Simulation summary

1. Hg2Mg4S2Te3Se (Cm): GLLB-SC harmonic average of the effective mass of holes over crystal directions 0.265 m₀
2. C₁₀H₈I₂N₂Ni (C2/c), on the lattice of C10H8I2N2Pt: r2SCAN+rVV10 (remark: doubtful) harmonic average of the effective mass of holes over crystal directions 5.567 m₀
3. InYF₆ (Fm3̄m): PBEsol (remark: doubtful) harmonic average of the effective mass of holes over crystal directions 3.874 m₀
4. C4H5N3O2 (P1), at 2 GPa: r2SCAN+D3(BJ) harmonic average of the effective mass of holes over crystal directions 1.622 m₀
5. SrSbVO5 (P-1), -2% biaxial strain in the (100) plane: r2SCAN harmonic average of the effective mass of holes over crystal directions 1.460 m₀, total energy per atom referenced to zero strain 2.953 meV per atom, direction-averaged in-plane stress σip (positive for tension) -1.277 GPa
6. AuKCsAs (Ama2): r2SCAN (remark: doubtful) harmonic average of the effective mass of holes over crystal directions 2.952 m₀
7. C₅N₄ (R3c), at 3 GPa: HSE06+D3 (remark: doubtful) harmonic average of the effective mass of holes over crystal directions 2.389 m₀
8. C₂₂H₃₂Se₄ (P1̄): r2SCAN+D3(BJ) harmonic average of the effective mass of holes over crystal directions 1.587 m₀, Voigt–Reuss–Hill shear modulus 4.36 GPa, VRH Young's modulus 11.56 GPa, Poisson's ratio νH in the Hill approximation 0.326
9. BaHOCl (P6₃mc): optPBE-vdW (remark: doubtful) harmonic average of the effective mass of holes over crystal directions 3.953 m₀
10. BiCs₆SbSe₆ (R3m): r2SCAN harmonic average of the effective mass of holes over crystal directions 2.354 m₀, median optical transition energy 5.654 eV
11. MnTlF₃ (Pm3̄m), +2% uniaxial strain along [001]: LDA+U harmonic average of the effective mass of holes over crystal directions 3.166 m₀, maximum local spin moment 4.515 μB [experimental value: unstrained MnTlF3 (Pm-3m): ordered moment = 4.9 μB (for Mn, neutron powder diffraction)]
12. FeCuCl₃Br (P1): HSE06 (remark: doubtful) harmonic average of the effective mass of holes over crystal directions 7.574 m₀
13. Pb₂Sb₂O₄ICl (Amm2): r2SCAN harmonic average of the effective mass of holes over crystal directions 2.236 m₀
14. GaB₄As₂P₂Sb (P1): r2SCAN harmonic average of the effective mass of holes over crystal directions 0.243 m₀, maximum zone-centre vibrational frequency of the computational cell 714.3 cm^-1, GaB₄P₄Sb–GaB₄As₄Sb mixing energy (I4̄ endmembers as reference) 2.754 meV per atom
15. CdAuKSe₂ (P2/c): PBEsol harmonic average of the effective mass of holes over crystal directions 0.746 m₀, Voigt–Reuss–Hill shear modulus 7.17 GPa, VRH Young's modulus 19.33 GPa, Poisson's ratio νH in the Hill approximation 0.348, isotropic aggregate VP 2.256 km/s
16. Ca₃SrPo₄ (Pm3̄m), +1% biaxial strain in the (110) plane: r2SCAN harmonic average of the effective mass of holes over crystal directions 0.288 m₀, median optical transition energy 4.769 eV, total energy per atom referenced to zero strain 1.377 meV per atom, direction-averaged in-plane stress σip (positive for tension) 0.666 GPa
17. RbKAg2Se2 (P-3m1): LDA (remark: doubtful: the gap is so narrow that the bands may be inverted) harmonic average of the effective mass of holes over crystal directions 0.084 m₀
18. AcLi₂BSeS₃ (Cm): PBEsol harmonic average of the effective mass of holes over crystal directions 0.687 m₀, Voigt–Reuss–Hill shear modulus 32.76 GPa, VRH Young's modulus 83.87 GPa, maximum zone-centre vibrational frequency of the computational cell 635.6 cm^-1, Li₂AcBS₄–Li₂AcBSe₄ mixing energy (I4̄2m endmembers as reference) 2.858 meV per atom, Poisson's ratio νH in the Hill approximation 0.280
19. CaBaH₂O₂At₂ (Cm): PBEsol harmonic average of the effective mass of holes over crystal directions 0.835 m₀, Voigt–Reuss–Hill shear modulus 6.08 GPa, VRH Young's modulus 16.82 GPa, maximum zone-centre vibrational frequency of the computational cell 3624 cm^-1, CaHOAt–BaHOAt mixing energy (C2/m endmembers as reference) 13.29 meV per atom, Poisson's ratio νH in the Hill approximation 0.383
20. B₄N₃P (Cm): r2SCAN-L harmonic average of the effective mass of holes over crystal directions 0.331 m₀
21. Ag4Zn2TiGeSe8 (C2): r2SCAN harmonic average of the effective mass of holes over crystal directions 1.008 m₀
22. Hf3Se5Te (R3): N12 (remark: doubtful: the gap is so narrow that the bands may be inverted) harmonic average of the effective mass of holes over crystal directions 0.237 m₀
23. K₂Na₄I₅Cl (C2/m): r2SCAN harmonic average of the effective mass of holes over crystal directions 0.992 m₀
24. CdAu₂SiS₃Te (Cm): PBEsol+D3(BJ) harmonic average of the effective mass of holes over crystal directions 0.419 m₀
25. NiN4H6O4 (C2/m), at 2 GPa: GAM (remark: doubtful) harmonic average of the effective mass of holes over crystal directions 8.094 m₀
26. ScMgNO (Pbcm), at 1.5 GPa: TASK (remark: doubtful) harmonic average of the effective mass of holes over crystal directions 0.512 m₀
27. SnTiS₄ (I4̄), 1 + 1 superlattice: GLLB-SC harmonic average of the effective mass of holes over crystal directions 1.014 m₀
28. BaZrSn2O7 (C2): AM05 harmonic average of the effective mass of holes over crystal directions 2.041 m₀
29. Cd₂ZnPbSSe₃ (Pm): BLYP (remark: doubtful) harmonic average of the effective mass of holes over crystal directions 0.873 m₀
30. RhAgCs₂F₆ (Fm3̄m): LAK harmonic average of the effective mass of holes over crystal directions 5.691 m₀
31. Li₅NI₂ (Immm): PBEsol+D3(BJ) (remark: doubtful) harmonic average of the effective mass of holes over crystal directions 2.518 m₀
32. AuK₃Cs₂O₂Te (P4̄m2), on the lattice of K3Rb2AuO2Te: HISS (remark: doubtful) harmonic average of the effective mass of holes over crystal directions 1.546 m₀